crystal  symmetry  system  theory  remark  result  measured
BeB₂C₂  Cc  -  a learned potential, quasi-harmonic to first order, on a structure that the potential relaxed and DFT didn't  -  orientationally averaged coefficient of linear thermal expansion α at 300 K from a machine-learned interatomic potential 3.8 ppm/°C; mean αL (ML potential, 300–1000 K) 6.3 ppm/°C; Grüneisen γ (300 K, ML potential) 0.66; constant-volume temperature derivative of pressure at 300 K from a machine-learned force field 1.55 MPa/K  -
PdAuSn8  -  (010) film, about 12 Å thick (on the ordered crystal's own axes), with Ge for the outermost Sn  DFT (PBE)  -  electron work function 4.3 eV  -
L12 AuPd₃  -  -  DFT (PBE)  -  cell volume per atom 16 Å³/atom  -
Na₂S₂O₇  P1  -  DFT (PBEsol)  -  ρ 2.30 g/cm3  Na2S2O7 (P-1): density = 2.66 g/cm³ (298 K)
wurtzite SiGe  P63mc  +1.2% biaxial strain in the (0001) plane  DFT (PBEsol)  doubtful: the gap is so narrow that the bands may be inverted  hole conductivity effective mass (directional harmonic mean) 0.159 m_e  -
TiOF₂  P4/mmm  -  r2SCAN meta-GGA  -  formation energy from the elements -3.5 eV atom⁻¹  -
YAg₂B₂C  I4/mmm  on the lattice of YNi2B2C  r2SCAN meta-GGA  -  DOS near EF (about ±0.2 eV) 0.207 states/eV per atom; Drude plasma energy ħω_p averaged over directions 5.759 eV; bare in-plane plasma frequency ωp,ab 5.885 eV; Drude plasma energy ħω_p along the c axis 5.498 eV; product of resistivity and electron mean free path, averaged over directions 13.06 10⁻¹⁶ Ω m²; ρ0λ within the basal plane 12.25 10⁻¹⁶ Ω m²  -
Ru₂RhPt  P4mm  -  r2SCAN meta-GGA  -  B0 303 GPa  -
TiNi  P4/nmm  -  EAM (force field)  doubtful: it relaxed to a cell whose proportions differ from the given one's by over 8%  cell volume per atom 14 Å³/atom  TiNi (P21/m): volume = 13.73 Å³/atom (diffraction)
Hg2HfF6  C2/m  -  HSE06 hybrid DFT  -  calculated direct band gap 4.15 eV; ρ 6.79 g/cm3; decomposition energy ΔEd (compound minus competing phases) -19 meV atom⁻¹  -
Heusler ScPd₂Al  -  -  r2SCAN meta-GGA  -  calculated band gap Eg 0.0 eV  -
Cs₂PdP₂  Cmcm  -  r²SCAN+rVV10  -  magnetization M 0.0 μB per atom  -
RbSmO₂  R3̄m  -  r2SCAN meta-GGA  -  ρ 6.10 g/cm3; decomposition energy ΔEd (compound minus competing phases) -111 meV atom⁻¹  -
Lu₂CdS₄  Fd3̄m  -  DFT (PBE)  -  cell volume per atom 25 Å³/atom  volume = 23.41 Å³/atom (diffraction)
RbTaOCl₄  P4  -  DFT (PBEsol)  -  formation energy from the elements -1.9 eV atom⁻¹  -
LaAl2Ge2  P-3m1  -1% uniaxial strain along [0001]  DFT (PBE)  -  DOS near EF (about ±0.2 eV) 0.348 states/eV per atom; E(ε) − E(0) 0.558 meV atom⁻¹; uniaxial stress σ (positive in tension) -0.844 GPa  -